{"formula": "orthorhombic GaNb3O9", "sg": "#26", "xc": "HSE06", "V/N [Å³ per atom]": 12.0}
{"formula": "MnVWTe6", "sg": "P3m1", "xc": "r2SCAN", "V/N [Å³ per atom]": 27.8}
{"formula": "rhombohedral bismuth nickelate", "sg": "#148", "xc": "r2SCAN+U", "theoretical fundamental gap including spin–orbit effects [eV]": 0.00, "measured": "BiNiO3 (triclinic distorted perovskite, P-1): band gap = 1.1 eV (powder, soft X-ray emission and absorption)"}
{"formula": "Zr2Co2Ir", "sg": "Immm", "xc": "r2SCAN", "V/N [Å³ per atom]": 15.8}